{"compound": "HgZn3S2Se2", "space_group": "R3m", "system": "+2% biaxial strain in the (0001) plane", "method": "MACE-MPA-0 (machine-learned potential)", "volume [Å3/atom]": 24}
{"compound": "Sr2Ru", "space_group": "Fm-3m, cubic", "method": "HSE06", "volume [Å3/atom]": 31}
{"compound": "Cs2In7Bi", "space_group": "P-4m2, tetragonal", "method": "r2SCAN", "volume [Å3/atom]": 34}
{"compound": "Ba3CdSi2O8", "space_group": "P-3m1", "method": "r2SCAN", "volume [Å3/atom]": 15}
{"compound": "ScRuPtSn", "space_group": "I-4m2, tetragonal", "method": "r2SCAN", "volume [Å3/atom]": 17}
{"compound": "KAgO2", "space_group": "C2/c, monoclinic", "method": "r2SCAN", "volume [Å3/atom]": 20}
{"compound": "TaCo6Ti5", "space_group": "Cmmm, orthorhombic", "method": "r2SCAN", "volume [Å3/atom]": 14}
{"compound": "Ag8SnSe6", "space_group": "Pmn21", "method": "MS2", "remark": "it relaxed far from the starting structure", "volume [Å3/atom]": 23, "experiment": "volume = 22.80 Å³/atom (diffraction)"}
{"compound": "Ho2Cu3ScO6", "space_group": "P6_3/mcm, hexagonal", "method": "r2SCAN", "volume [Å3/atom]": 14}
{"compound": "Hf5CoZn4", "space_group": "P4/mmm, tetragonal", "method": "r2SCAN", "volume [Å3/atom]": 17}
{"compound": "SrLaAlO4", "space_group": "I4mm, tetragonal", "method": "r2SCAN", "volume [Å3/atom]": 13}
{"compound": "Pb2Ni2O7", "space_group": "Fd-3m, cubic", "method": "r2SCAN", "volume [Å3/atom]": 11}
{"compound": "FeNi4Ir2", "space_group": "C2/m, monoclinic", "method": "r2SCAN", "volume [Å3/atom]": 12}
{"compound": "Zr3Co2Sn3", "space_group": "Cmcm, orthorhombic", "method": "r2SCAN", "volume [Å3/atom]": 19}
{"compound": "double perovskite Ba2ZnUO6", "method": "HSEsol", "volume [Å3/atom]": 14}
{"compound": "Ga2Al4AsBi5", "space_group": "P3m1, trigonal", "method": "LDA", "volume [Å3/atom]": 30}
{"compound": "InAlSb2", "space_group": "I-42d", "method": "r²SCAN+rVV10", "volume [Å3/atom]": 32}
{"compound": "Ti2Ta2Ru2Co3Ni3", "space_group": "P1, triclinic", "method": "MACE-MPA-0 (machine-learned potential)", "volume [Å3/atom]": 13}
{"compound": "C14H19NO2", "space_group": "P2_1, monoclinic", "method": "r²SCAN+rVV10", "volume [Å3/atom]": 8}
{"compound": "RbScF4", "space_group": "Cmcm", "method": "r2SCAN", "volume [Å3/atom]": 18}
{"compound": "ZnxCu1−xWO4 (x = 0.375)", "space_group": "P2/c, monoclinic", "system": "configurationally random alloy", "method": "r2SCAN", "remark": "The cell didn't keep the structure that is given, since it was strained by 5%, so its values are those of a distorted form", "volume [Å3/atom]": 11}
{"compound": "NiAs-type MgTe", "space_group": "P63/mmc", "method": "r²SCAN+D3(BJ)-ATM", "volume [Å3/atom]": 26, "experiment": "MgTe (P63mc): volume = 32.42 Å³/atom (diffraction)"}
{"compound": "Cd3MnTe4", "space_group": "R3m, rhombohedral", "system": "AFM, alternating (0001) planes", "method": "r2SCAN", "volume [Å3/atom]": 35}
{"compound": "3R-WSe2", "space_group": "R3m", "system": "+1% biaxial strain in the (0001) plane", "method": "LDA", "volume [Å3/atom]": 20, "experiment": "unstrained WSe2 (P63/mmc): volume = 20.26 Å³/atom (diffraction)"}
{"compound": "YAlN2", "space_group": "P2/m, monoclinic", "method": "r²SCAN-L", "volume [Å3/atom]": 12}
{"compound": "Ta2NbAu", "space_group": "P4/mmm, tetragonal", "method": "TM", "volume [Å3/atom]": 18}
{"compound": "Hf2FeIr2CuGa2", "space_group": "P-4m2, tetragonal", "method": "r2SCAN", "volume [Å3/atom]": 15}
{"compound": "ZrSn3S7Se", "space_group": "P3m1, trigonal", "method": "r²SCAN+D3(BJ)", "volume [Å3/atom]": 23}
{"compound": "NbV2Al3", "space_group": "C2/m, monoclinic", "method": "LDA", "volume [Å3/atom]": 14}
{"compound": "stannite Cu2CdSnSe4", "space_group": "I-42m, tetragonal", "method": "r²SCAN+rVV10", "volume [Å3/atom]": 24, "experiment": "volume = 24.26 Å³/atom (diffraction)"}
{"compound": "RbLaCu2F8", "space_group": "I422, tetragonal", "method": "r²SCAN+U", "volume [Å3/atom]": 16}
{"compound": "Cs2LiFeC6N6", "space_group": "Fm-3m, cubic", "method": "MACE-MPA-0 (machine-learned potential)", "volume [Å3/atom]": 18, "experiment": "volume = 18.46 Å³/atom (diffraction)"}